First-principles data

formula; space group; case; measured; theory; remark; result
post-perovskite MgGeO3; Cmcm; -; MgGeO3 (Pbca): static permittivity 6.8 (polycrystal, microwave dielectric measurement); r2SCAN; -; ε_s 20.5
rock-salt LaBi (100)/cubic ZnSe (110) interface; -; -; -; r2SCAN+rVV10; -; "shortest interatomic distance across the interface 2.81 Å; interfacial dipole energy -0.79 eV"
orthorhombic Ca2Pd2Cu(100) surface; Immm; slab thickness = 8.5 Å; -; r2SCAN; -; E_surf 1.05 J/m2
AgAlGeSe4; I-4; at 600 K; -; r2SCAN+rVV10; -; "ω at 50% κ_ph accumulation (100 nm grains) 30 cm^-1; ω at 90% κ_ph accumulation (100 nm grains) 85 cm^-1"
hexagonal Zr4AuC2As; P-6m2; -; -; r2SCAN; -; "wavelength of the reflectance dip 640 nm; reflectance at the dip 27 %"
trigonal CaScCu2Ga2; P-3m1; -; -; r2SCAN; -; "CIELAB lightness L* 76; colour parameter a* 1; colour coordinate b* 6; C* value in CIELAB color space 6"
tetragonal La2Ni3ZnGa4; P-4m2; -; -; r2SCAN; -; "Zn quadrupolar coupling magnitude 2.23 MHz; highest Zn NQR frequency 0.670 MHz"
Mg3AgGa12; P4/mmm; -; -; r2SCAN; -; "plasma energy ħω_p 8.53 eV; Fermi-surface rms average of v_F 12.6 ×10⁵ m/s; product of electrical resistivity ρ and carrier mean free path λ 8.95 ×10⁻¹⁶ Ω m²; min. plasma freq. 8.02 eV; maximum Drude plasma frequency 8.78 eV; ρλ along the most favorable axis 8.47 ×10⁻¹⁶ Ω m²"
AgZnAsO4; I-4; (100) surface, 5.0 Å film; -; r2SCAN; -; calculated band gap 2.76 eV
orthorhombic Ti2CrIr5; Pbam; -; -; r2SCAN; -; "D(E_F) with spin-orbit interaction 0.63 per eV per atom; cohesion energy calculated with SO coupling 6.29 eV/atom"
BaPt2Zn5; Immm; -; -; r2SCAN; -; "free-carrier plasma energy without interband screening 4.72 eV; lowest principal unscreened plasma frequency 3.67 eV; lowest bulk plasmon energy 10.94 eV; plasmonic quality factor −ε_1/ε_2 at 633 nm 0.79; opaque-surface solar absorptance α_sol 34 %; luminous transmittance T_lum for a 10 nm thin film 35 %"
CsCl-type RhZn; -; Rh_Zn + Zn_Rh antisite pair, charge: 0; -; r2SCAN; -; ΔE for site exchange of a nearby atom pair 1.32 eV
tetragonal Sc2Co5InB2; P4/mbm; -; -; r2SCAN; -; "Co–B nearest-neighbor distance 2.05 Å; Sc–B nearest-neighbor distance 2.58 Å; Co–In nearest-neighbor distance 2.62 Å"
BaLaFeO4; I4mm; -; -; r2SCAN+U; -; "conduction-band density-of-states effective mass 7.8 mₑ; conduction-band effective DOS at 300 K 5.5e+20 cm⁻³; energy offset of the next same-spin conduction band 0.02 eV; hole eff. mass 0.87 mₑ; valence-band density-of-states effective mass 2.9 mₑ; effective valence band density of states (300 K) 1.3e+20 cm⁻³"
rhombohedral La9AlGe3S21; R3; -; -; r2SCAN; -; "elastic stiffness constant C11 102 GPa; elastic stiffness constant C12 41.4 GPa; elastic stiffness constant C13 48.2 GPa; elastic stiffness constant C33 89.2 GPa; elastic stiffness constant C44 37.3 GPa; elastic stiffness constant C14 0.1 GPa"
trigonal LaCrTiO6; P-31c; -; -; r2SCAN+U; -; "m_e* (∥ ab) 2.9 mₑ; electron effective mass along [001] 6.0 mₑ"
orthorhombic Na2FeC5N6H4O3; Pnnm; (001) plane strained biaxially by -1%; -; r2SCAN; doubtful; orientationally averaged effective hole mass (harmonic average) 5.734 mₑ
PbFCl-type NdSF; -; -; refractive index 2.04 (tetragonal, PbFCl type, least principal value, immersion); r2SCAN shifted to the HSE06 gap; -; "zero-frequency electronic refractive index 2.31; electronic part of the relative permittivity (ε_el) 5.32; n(589 nm) 2.42; static electronic birefringence 0.169; birefringence (λ = 589 nm) 0.224; direct absorption onset at α = 1 μm⁻¹ 2.63 eV"
SrCdO2; P3m1; -; -; HSE06; -; "HSE06 Fermi surface complexity factor for electrons 1; smallest principal electron effective mass (HSE06) 0.32 mₑ; largest principal electron effective mass (HSE06) 0.38 mₑ; assured electron Fermi-surface complexity factor N_v*K* at the HSE06 level 1; assured DOS mass m_d* for electrons from HSE06 0.33 mₑ"
tetragonal Al2GeTe; I-42d; 300 K; -; r2SCAN+rVV10; -; "phononic part of the thermal conductivity 23 W/(m·K); κ_L (isotopically pure) 25 W/(m·K); phonon thermal conductivity for a grain size of 100 nm 7.7 W/(m·K); lattice heat diffusivity 16 mm²/s; heat capacity at constant volume (C_v) 1.42 MJ/(m³ K); anharmonic linewidth/frequency (heat-capacity-weighted, %) 0.72"
tetragonal Ca5Ag2Zn; I4/mcm; -; -; r2SCAN; -; "real permittivity ε′ at 633 nm -12; ε″(633 nm) 7.6"
tetragonal CsMnBi; P4/nmm; -; -; r2SCAN; -; "T_MFA 641 K; Weiss constant θ -951 K; magnon energy bandwidth 69 meV; slowest magnon speed 6.3 km s⁻¹"
rutile GeO2; P42/mnm; interstitial Li; -; r2SCAN with HSE06 band edges; -; "donor level (+1/0) above E_v 3.71 eV; donor level (+1/0) below E_c 0.02 eV"
rhombohedral Cr2VMoO6; R3; -; -; r2SCAN+U; -; "average Bader volume of Cr 7.8 Å3; average Bader volume of V 7.9 Å3; average Bader volume of Mo 12.0 Å3; average Bader volume of O 11.4 Å3"